PbSnO3 (space group R-3) by HSE06 -> theoretical least direct gap 4.40 eV [experiment: PbSnO3 (Fd-3m): band gap = 2.8 eV (powder, UV-vis diffuse reflectance)]
NaZn₄As₃ (space group R3̄m) by r²SCAN+rVV10 -> theoretical least direct gap 0.43 eV